Computed values

1. tetragonal Au2InPt (I4/mmm, no. 139): GGA-PBEsol elastic stiffness coefficient c13 143.4 GPa, elastic stiffness coefficient c33 180.0 GPa, elastic stiffness coefficient c44 21.50 GPa, orientationally averaged unscreened plasma frequency 7.014 eV, free-carrier plasma energy in the ab plane 6.926 eV, intraband plasma energy for polarisation parallel to the c axis 7.187 eV
2. NiSi2 (Fm-3m), Na substituting for Ni, 1 in 8: r2SCAN+rVV10 electronic DOS in a window of about ±0.4 eV centered on the Fermi energy 0.253 states/eV per atom
3. Sc5CuIn3 (P63/mcm): r²SCAN Sc–Cu nearest-neighbor distance 2.70 Å, Sc–In nearest-neighbor distance 2.98 Å
4. monoclinic ordered TaIrSn0.5Ge0.5 (Pm, no. 6): r²SCAN number of 5d electrons per tantalum atom in filled states 3.8, Ta 5d-band center vs. VBM (occupied states) -2.29 eV, number of 5d electrons per iridium atom in filled states 7.9, Ir 5d-band center vs. VBM (occupied states) -3.22 eV, number of 5s electrons per tin atom in filled states 1.3, Sn 5s-band center vs. VBM (occupied states) -7.97 eV
5. monoclinic Al2S5Zn2 (P2_1, no. 4), free carriers (electrons): r2SCAN + SOC S (300 K, doping 1e+18 cm⁻³) -336 μV/K, S (300 K, doping 1e+19 cm⁻³) -155 μV/K, S (300 K, doping 1e+20 cm⁻³) -77 μV/K
6. orthorhombic AgBaS2 (Cmcm, no. 63): LDA volume 24.8 A^3/atom
7. Si2ON2 (Cmc21), interstitial Si, in the growth that favours it most: r2SCAN with HSE06 band edges defect formation energy of the -2 charge state for EF at the valence band edge 15.65 eV, defect formation energy of the -3 charge state for EF at the valence band edge 22.59 eV, defect formation energy of the -4 charge state for EF at the valence band edge 29.10 eV
8. MgAg2SiTe4 (I-4): AK13 mh* (harmonic average over directions) 0.632 m_e
9. rhombohedral DyLiSe2 (R-3m, no. 166): r²SCAN (remark: 4f levels left out) energy above hull (E_hull) 0.0 meV/atom, theoretical density 5.89 g/cm³
10. trigonal FeMo2O8Rb (P-3m1, no. 164): r2SCAN+U (remark: in its own antiferromagnetic order) magnetic moment per atom 0.00 μB/atom
11. hexagonal MnSc2Zn3 (P6_3/mmc, no. 194): r2SCAN + SOC MAE per unit volume 0.19 MJ/m³, magnetocrystalline anisotropy (MCA) 0.12 meV per magnetic atom, μ₀H_K 1.4 T, κ (magnetic hardness) 1.44, theoretical (BH)_max 23 kJ/m³, spin part of the magnetisation 0.34 T
12. a-In2O3, Ca_In defect: HSE (remark: this method missed its lab check; a learned potential made the glass; often inside a band) std. dev. over sites, vertical level vs. VBM, 0 → -1 0.09 eV
13. BaNi2Zn3 (Cmcm): r²SCAN ε2^inter(0.5 eV) 93, ε2^inter(0.75 eV) 69, ε2^inter(1 eV) 39, ε2^inter(1.25 eV) 29, ε2^inter(1.5 eV) 22, ε2^inter(2 eV) 12
14. cubic IrRuSc2 (Fm-3m, no. 225), (111) surface plane: r²SCAN surface energy γ 2.28 J m⁻²
15. RbCu2I2Br (P21/m): r2SCAN+rVV10 ⟨V_Bader⟩(Rb) 29.4 Å³, ⟨V_Bader⟩(Cu) 14.4 Å³, ⟨V_Bader⟩(I) 44.9 Å³, ⟨V_Bader⟩(Br) 35.8 Å³
16. tetragonal Ni2RhTi3 (P4/mmm, no. 123): HSE heat of formation -0.50 eV atom⁻¹
17. trigonal ordered Hf0.5Zr1.5CSb (P3m1, no. 156): r²SCAN number of 5p electrons per antimony atom in filled states 3.5, normalized first moment of the occupied Sb 5p projected density of states about EF -3.37 eV
18. orthorhombic AgO6Pd3 (Cmmm, no. 65): r²SCAN electric field gradient Vzz at Ag 10.3 ×10²¹ V/m², EFG asymmetry (Ag) 0.82
19. monoclinic GeMgO8P2 (C2/m, no. 12), at 300 K: r²SCAN cubic anharmonicity of the forces at classical thermal amplitudes as a percentage of the harmonic term 12, 4ph percentage of the scattering rate of heat-carrying modes 8, Wigner coherence term as a percentage of total κL 4
20. tetragonal Ir2LaTi2 (I4/mmm, no. 139): r²SCAN volume 20.0 A^3/atom
21. parkerite-type Bi2Rh3S2: r²SCAN theoretical density 9.34 g/cm³, E_compound − E_competing phases 11 meV/atom, atomisation energy per atom 4.25 eV atom⁻¹, density of states at the Fermi energy 0.30 per eV per atom
22. dolomite-type C2CaCoO6: r2SCAN+U phonon cut-off frequency ν_max 1555 cm-1, highest LO phonon frequency at Γ 1555 cm-1, DOS-weighted average phonon frequency ωav 555 cm-1, θD (from mean phonon frequency) 1066 K, largest phonon band gap 304 cm-1, zero-point energy 103.3 meV/atom
23. HfZrO4 (Pc), La on Hf's site next to Y on Hf's site, an ordered alloy: PBE0 (0/-2) charge transition level above the VBM 1.55 eV
24. rhombohedral Cl6RbRe (R-3, no. 148): r²SCAN volume 27.1 A^3/atom
25. monoclinic Sc2Te4V (Cm, no. 8): r2SCAN+rVV10 shifted to the HSE06 gap index of refraction at 589 nm along a principal axis tilted 55° from a 3.26, refractive index for 589 nm light polarised parallel to the b-axis 3.52, refractive index at 589 nm at 28° to the c axis 3.83
26. monoclinic C5H12ClNO2 (P2_1, no. 4): r2SCAN+rVV10 hole effective mass along [010] 3.5 m_e, hole effective mass at 9 degrees from the direction perpendicular to the bc plane 24 m_e
27. hexagonal MnSn2Y6 (P-62m, no. 189): r²SCAN number of 4d electrons per yttrium atom in filled states 2.0, normalized first moment of the occupied Y 4d projected density of states about EF -1.26 eV, number of 3d electrons per manganese atom in filled states 5.5, normalized first moment of the occupied Mn 3d projected density of states about EF -3.11 eV, number of 5s electrons per tin atom in filled states 1.4, normalized first moment of the occupied Sn 5s projected density of states about EF -7.27 eV
28. trigonal ordered Cs0.5K0.5SnBi (P3m1, no. 156): r2SCAN+rVV10 n-type DOS effective mass 0.34 m_e, NC (300 K) 4.9e+18 per cm³, gap to the next-higher conduction band 0.33 eV, hole effective mass mp* 0.19 m_e, density of states effective mass of holes 0.64 m_e, hole effective density of states (Nv) at 300 K 1.3e+19 per cm³
29. CaLaAl3O7 (Cmm2): r²SCAN constant-volume specific heat capacity at 298 K 0.569 J/g·K
30. B19 IrMo (Pmma, no. 51): r²SCAN volume 14.7 A^3/atom [measured: volume 14.64 Å³/atom (diffraction)]
31. trigonal K3Nb2O9Pu (P-3m1, no. 164): r2SCAN shifted to the HSE06 gap long-wavelength refractive index 2.19, ε_inf 4.82, refractive index at 589 nm 2.29, zero-frequency electronic birefringence Δn(0) 0.009, 589 nm birefringence 0.014, energy at which direct absorption first reaches 1 per micrometre 3.28 eV
32. orthorhombic AuBi3Sr (Pmn2_1, no. 31): r2SCAN+rVV10 density of electronic states at εF 0.32 per eV per atom